First-principles data

We ran r2SCAN+rVV10 on Cs₄CaCd₃Cl₁₂ (space group #229) and found that its EFG asymmetry parameter η at the Cd site is 0.00.
We ran r2SCAN on Ca₂NbWN₅ (space group #36) (300 K) and found that its third-order force as a percentage of the second-order force for classical thermal displacements is 15, its percentage of the inverse lifetime of heat-carrying phonons due to four-phonon collisions is 4 and its percentage contribution of tunneling to thermal conductivity is 8.
When substitutional Co on the Zr site in CuInZrSe₃ (space group #63) (under the most favorable growth conditions for the defect) is calculated with r2SCAN with HSE06 band edges (remark: further charges may be stable), the defect formation energy at mid-gap is 1.16 eV.
When Ti2TaN3 (space group I4/mmm) is calculated with LAK (remark: doubtful: it includes the strain energy of another functional's geometry), the formation enthalpy is -1.5 eV per atom.
We ran MS-B86bl on LiRaAgAs2 (space group I-4m2) (remark: doubtful: the average over energy may be far from the value at the Fermi level itself, and can even change the other way) and found that its near-Fermi-level density of states (DOS, window half-width ≈ 0.4 eV) is 0.213 states/eV per atom.
We ran r2SCAN on half-Heusler MgNiSb and found that its phonon cutoff frequency is 267 1/cm, its DOS-weighted average phonon frequency ωav is 177 1/cm, its θD (from mean phonon frequency) is 340 K, its widest phononic band gap is 61 1/cm, its ZPVE is 33.0 meV/atom and its specific heat at constant volume at 298 K is 0.342 kJ/(kg K).
We ran PET-MAD-S 1.6 (machine-learned potential) on YScAl4N6 (space group Pm) and found that its average volume per atom is 10 Å³ per atom.
We ran r2SCAN on K4SnSb2F14 (space group P-1) and found that its electron effective mass mn* (density of states) is 2.8 m_e, its effective density of states at the conduction band edge at room temperature is 1.2e+20 per cm³, its CB1–CB2 separation is 0.77 eV, its mh* is 18 m_e, its valence-band density-of-states effective mass is 13 m_e and its effective DOS Nv (T = 300 K) is 1.2e+21 per cm³.
We ran r2SCAN+rVV10 on CsPSeS₂ (space group #71) and found that its principal EFG component Vzz at the Se site is -48.8 ×10²¹ V/m², its EFG asymmetry parameter η at the Se site is 0.46, its principal EFG component Vzz at the S site is 18.9 ×10²¹ V/m², its EFG asymmetry parameter η at the S site is 0.15, its magnitude of the S quadrupole coupling constant is 31.7 MHz and its highest nuclear quadrupole resonance frequency of sulfur is 15.9 MHz.
We ran AM05 on KAgC₂N₂ (space group #166) (ε_[11̄00] = -1%, uniaxial) (remark: doubtful) and found that its electron band mass is 0.85 m_e.
We ran r2SCAN on RbPt₃ (space group #59) and found that its density of states at the Fermi level with spin-orbit coupling is 0.73 per eV per atom and its cohesive energy per atom with spin-orbit coupling (SOC) is 4.19 eV per atom.
When BaZnOS (space group #63) is calculated with vdW-DF3-opt2, the unit cell dimension a is 3.932 Å, the lattice parameter b is 12.859 Å and the c-axis length is 6.083 Å. Experiment gives it a = 3.962, b = 12.854, c = 6.117 Å (240 K, diffraction, on the paper's own axes).
When Y₃Pd₂Cd₄ (space group #12) is calculated with PET-OMAD-S (machine-learned potential) (remark: without LO-TO splitting), the maximum zone-center phonon frequency (no LO-TO splitting) is 193 1/cm.
When Mg₂MnVO₄ (space group #10) is calculated with r2SCAN, the maximum atomic magnetic moment μ_max is 4.08 μ_B, the μ0M is 0.00 T and the ferromagnetic stabilization energy relative to the lowest competing magnetic order is -210 meV per magnetic atom.
We ran r2SCAN on Cu₃Ag (space group #194) and found that its worst-axis resistivity scaling figure of merit ρ0 × λ is 8.12 ×10⁻¹⁶ Ω m².
We ran PET-MAD-S 1.6 (machine-learned potential) on OsRuSb₄ (space group #10) and found that its Voigt–Reuss–Hill shear modulus is 87.51 GPa, its Hill-averaged Young's modulus is 211.1 GPa, its VRH Poisson's ratio is 0.206, its longitudinal wave speed cL in a polycrystal is 4.882 km/s, its isotropic aggregate VS is 2.969 km/s and its Debye temperature ΘD from the average sound velocity is 350.1 K.